DFT results

## KMgBO3 [P213]
r2SCAN results
volume: 13.2 Å³ per atom
experiment: volume = 13.30 Å³/atom (295 K, diffraction)

## orthorhombic Zn2BeO3 [Imm2], native O interstitial (O_i), defect formation energy minimized over growth conditions
r²SCAN with HSE06 band edges results
formation energy with Fermi level in mid gap: 2.53 eV

## trigonal RbNaAg2Te2 [P-3m1]
B3PW91 results
calculated band gap: 1.63 eV

## orthorhombic YbZn2 [Imma]
r2SCAN results
elastic constant (C44): 27.2 GPa
elastic constant (C55): 31.3 GPa
elastic constant (C66): 23.0 GPa

## cubic Na2MgRuH6 [Fm-3m]
r2SCAN results
volume: 9.6 Å³ per atom

## orthorhombic CuScSn2S5 [Cmc21]
r2SCAN results
distance to the next valence band: 0.00 eV

## AuSn(10-11) [P63/mmc] covered by ThN(111) [Fm-3m], fit 3
r²SCAN+rVV10 results
work of separation: 2.71 J/m²
shortest distance across: 3.03 Å
contact potential: -0.679 eV

## hexagonal MoCrGaC [P63mc]
r2SCAN results
electrons per atom (filled shells, Ga 4p): 2.1
band centre from the Fermi level (filled shells, Ga 4p): -3.39 eV
electrons per atom (filled shells, C 2p): 3.2
band centre from the Fermi level (filled shells, C 2p): -4.92 eV

## Ca6Zn5Al [Cmmm]
r2SCAN results
remark: metallic, and in good metals electrons carry most of the heat
bulk over shear modulus: 1.54
longitudinal sound speed: 4.54 km/s
transverse sound speed: 2.68 km/s
mean sound speed: 2.97 km/s
Debye temperature: 304 K
minimum lattice thermal conductivity: 0.65 W/(m K)

## P42/nmc HfO2(001) on Cmcm AgCuS(010)
r²SCAN+rVV10 with HSE06 band edges results
valence offset (film less substrate): -3.10 eV
conduction offset (film less substrate): 2.07 eV

## triclinic CrFe2Ni2 [P-1]
r²SCAN with spin–orbit coupling results
spin magnetisation: 0.72 T

## hexagonal Hf4AlC2S [P-6m2]
r2SCAN results
superconducting temperature at other mu star (0.10): 0.00 K
superconducting temperature at other mu star (0.16): 0.00 K

## triclinic C2H2CuN3 [P-1]
r²SCAN+rVV10 results
electrons per atom (filled shells, Cu 3d): 9.7
band centre from the valence band top (filled shells, Cu 3d): -1.01 eV
electrons per atom (filled shells, C 2p): 2.2
band centre from the valence band top (filled shells, C 2p): -6.52 eV
electrons per atom (filled shells, N 2p): 3.3
band centre from the valence band top (filled shells, N 2p): -5.80 eV

## amorphous Ta50Cu50
r2SCAN results
remark: a learned potential made the glass; some cells are partly ordered; this method failed its lab check
total thermal conductivity at 300 K: 5.32 W/(m K)
electronic thermal conductivity at 300 K: 4.76 W/(m K)
vibrational thermal conductivity at 300 K: 0.55 W/(m K)

## TiN
optB86b-vdW results
remark: without LO-TO splitting
highest zone-center phonon: 528 cm⁻¹

## monoclinic CsLiOs2O8 [C2/m]
r2SCAN results
energy above hull: 26 meV/atom
cohesive energy: 4.80 eV/atom
density: 5.00 g/cm³
formation energy with spin-orbit coupling: -1.363 eV/atom

## Y12Co6Si [Im-3]
r2SCAN results
elastic constant (C11): 102 GPa
elastic constant (C12): 34.2 GPa
elastic constant (C44): 33.8 GPa

## monoclinic AgPbPuO5 [C2/c]
r²SCAN+U results
largest spin moment within a sphere: 1.15 μB
best other order less best altermagnet: -1.0 meV per magnetic atom

## hexagonal PtIn6Bi2 [P-62m]
r²SCAN+rVV10 results
plasma frequency: 5.01 eV
rms Fermi velocity: 7.89 ×10⁵ m/s
resistivity times mean free path: 16.2 ×10⁻¹⁶ Ω m²
lowest plasma frequency: 4.43 eV
highest plasma frequency: 5.28 eV
resistivity times mean free path along best axis: 14.7 ×10⁻¹⁶ Ω m²

## non-crystalline silicon germanium niobium oxide (Ge/(Si+Ge+Nb) = 0.26, Nb/(Si+Ge+Nb) = 0.11)
r²SCAN+rVV10 results
remark: a learned potential made the glass
harmonic heat capacity (100 K): 0.238 J/(g K)
harmonic heat capacity (150 K): 0.359 J/(g K)
harmonic heat capacity (200 K): 0.458 J/(g K)
harmonic heat capacity (250 K): 0.539 J/(g K)
harmonic heat capacity (300 K): 0.606 J/(g K)
harmonic heat capacity (400 K): 0.706 J/(g K)

## trigonal AuCuAl [P3m1]
HSEsol results
calculated band gap: 0.00 eV

## NaSr4B3N6 [Im-3m]
DD-RSH-CAM results
calculated smallest direct gap: 4.854 eV

## monoclinic Ba2PtAg [P21/m]
r2SCAN results
field gradient Vzz (Ag): 8.55 ×10²¹ V/m²
field gradient's asymmetry (Ag): 0.51

## BiTaO4 [Pnna]
r2SCAN results
calculated least direct gap: 3.57 eV
experiment: BiTaO4 (P-1): band gap = 2.77 eV (powder, UV-visible diffuse reflectance)